DFT results

| compound | symmetry | case | theory | result | experiment |
|---|---|---|---|---|---|
| RbCl | R-3m | - | PBEsol | coefficient of linear expansion at 300 K averaged over the three principal axes 50.43 ×10⁻⁶ K⁻¹; macroscopic Grüneisen parameter at 300 K 2.220; heat capacity at constant pressure (300 K) 53.94 J/(mol K); absolute entropy at 298.15 K 94.58 J/(mol K) | RbCl (Fm-3m): linear thermal expansion coefficient = 35.4 10⁻⁶/K (300 K), heat capacity = 52.41 J/(mol K) (298 K); RbCl (cubic, Fm-3m): standard entropy = 96 J/(mol K) (298 K); RbCl (rock salt, Fm-3m): Grüneisen parameter = 1.609 (295 K) |
| Yb3AuIn3Ge2 | P-62m | - | PBEsol, quasi-harmonic to first order, at constant pressure, with the electrons' part, if any | PBEsol specific heat at constant pressure at 300 K 230.4 J/(mol K) | - |
| cesium fluoride (CsF) | Fm-3m | temperature: 300 | PET-MAD, anharmonic (SCPH), at 300 K (on a structure that the potential relaxed and DFT didn't) | V(300 K) from SCPH with an ML potential 28.05 Å3/atom; SCPH vibrational entropy S_vib at 300 K (MLIP) 91.2 J/(mol K) | volume = 27.11 Å³/atom (diffraction), standard entropy = 93 J/(mol K) (298 K) |
| palladinite (palladium oxide) (PdO) | - | - | PET-OMAD-S (machine-learned potential) | absolute entropy at 298.15 K 41.60 J/(mol K) | standard entropy = 39.33 J/(mol K) (298 K) |
| hexagonal chromium disilicide (CrSi2) | - | - | PET-OMAD-S (machine-learned potential) | frequency of the lowest Γ-point optical mode (negative values denote imaginary frequencies) 192.0 1/cm; coefficient of linear expansion at 300 K averaged over the three principal axes 7.837 ×10⁻⁶ K⁻¹; CTE perpendicular to c at 300 K 9.008 ×10⁻⁶ K⁻¹; linear thermal expansivity along c at 300 K 5.495 ×10⁻⁶ K⁻¹; macroscopic Grüneisen parameter at 300 K 1.620; heat capacity at constant pressure (300 K) 61.95 J/(mol K) | linear thermal expansion coefficient = 13 10⁻⁶/K (hexagonal), linear thermal expansion coefficient = 14.58 10⁻⁶/K (in the basal plane, 295 to 800 K, powder X-ray diffraction), linear thermal expansion coefficient = 7.4 10⁻⁶/K (along c, 293 to 873 K), Grüneisen parameter = 2 (295 K, approximate), heat capacity = 63.75 J/(mol K) (300 K) |
| half-Heusler ThRhSb | - | - | r²SCAN+rVV10, harmonic, at constant volume | r2SCAN harmonic phonon heat capacity at 298 K 72.9 J/(mol K) | - |
| strontium hydride chloride (SrHCl) | P4/nmm | - | PET-OMAD-S (machine-learned potential) | coefficient of linear expansion at 300 K averaged over the three principal axes 21.55 ×10⁻⁶ K⁻¹; macroscopic Grüneisen parameter at 300 K 1.666; heat capacity at constant pressure (300 K) 56.79 J/(mol K); absolute entropy at 298.15 K 78.15 J/(mol K) | - |
| CuSi2P2 | I4_1/amd | - | PBEsol, quasi-harmonic to first order, at constant pressure, with the electrons' part, if any | PBEsol specific heat at constant pressure at 300 K 105.5 J/(mol K) | - |
| K2P3 | Fmmm | - | a learned potential, quasi-harmonic to first order, at constant pressure, on a structure that the potential relaxed and DFT didn't | constant-pressure heat capacity at 300 K from a machine-learning potential 117.0 J/(mol K) | - |
| BaAlGeH | P3m1 | - | PET-OMAD-S (machine-learned potential) | absolute entropy at 298.15 K 111.48 J/(mol K) | - |
| MnP-type rhodium monoarsenide (RhAs) | - | - | PBEsol, quasi-harmonic to first order, at constant pressure | PBEsol specific heat at constant pressure at 300 K 48.8 J/(mol K) | - |
| BaCd2I6 | P2/c | - | a learned potential, harmonic, on a structure that the potential relaxed and DFT didn't | upper-to-lower edge frequency ratio of the lowest phonon band gap (machine-learning potential, 1 if no gap) 1.2; ZPE (MLIP) 14.5 meV per atom; MLIP vibrational entropy S_vib at 298 K 488.7 J/(mol K) | - |
| RbSiBO4 | F-43m | temperature: 300 | PET-MAD, anharmonic (SCPH), at 300 K, on a structure that the potential relaxed and DFT didn't | V(300 K) from SCPH with an ML potential 13.01 Å3/atom; SCPH vibrational entropy S_vib at 300 K (MLIP) 109.9 J/(mol K) | - |
| ω-titanium (Ti) | - | - | PET-OMAD-S (machine-learned potential) | frequency of the lowest Γ-point optical mode (negative values denote imaginary frequencies) 112.4 1/cm; coefficient of linear expansion at 300 K averaged over the three principal axes 14.02 ×10⁻⁶ K⁻¹; CTE perpendicular to c at 300 K 7.241 ×10⁻⁶ K⁻¹; linear thermal expansivity along c at 300 K 27.58 ×10⁻⁶ K⁻¹; macroscopic Grüneisen parameter at 300 K 1.819; heat capacity at constant pressure (300 K) 23.82 J/(mol K) | linear thermal expansion coefficient = 8.36 10⁻⁶/K (polycrystal, 300 K, X-ray diffraction), linear thermal expansion coefficient = 8.44 10⁻⁶/K (polycrystal, in the basal plane, 300 K, X-ray diffraction), linear thermal expansion coefficient = 8.25 10⁻⁶/K (polycrystal, along c, 300 K, X-ray diffraction); Ti (hcp, P63/mmc): Grüneisen parameter = 1.2 (293 K); Ti (phase not stated): heat capacity = 25 J/(mol K) (293 K, labelled c_v in source) |
| pyrite-type cobalt diselenide (CoSe2) | - | - | PBEsol | frequency of the lowest Γ-point optical mode (negative values denote imaginary frequencies) 103.0 1/cm; coefficient of linear expansion at 300 K averaged over the three principal axes 10.16 ×10⁻⁶ K⁻¹; macroscopic Grüneisen parameter at 300 K 1.570; heat capacity at constant pressure (300 K) 72.33 J/(mol K); absolute entropy at 298.15 K 90.51 J/(mol K) | heat capacity = 75.6 J/(mol K) (298 K, slightly extrapolated from data up to 282 K, read from graph), standard entropy = 97.2 J/(mol K) (298 K, slightly extrapolated from data up to 282 K, read from graph) |
| half-Heusler NbRuSb | F-43m | - | PBEsol | frequency of the lowest Γ-point optical mode (negative values denote imaginary frequencies) 189.0 1/cm; coefficient of linear expansion at 300 K averaged over the three principal axes 5.875 ×10⁻⁶ K⁻¹; macroscopic Grüneisen parameter at 300 K 1.626; heat capacity at constant pressure (300 K) 70.41 J/(mol K); absolute entropy at 298.15 K 91.20 J/(mol K) | - |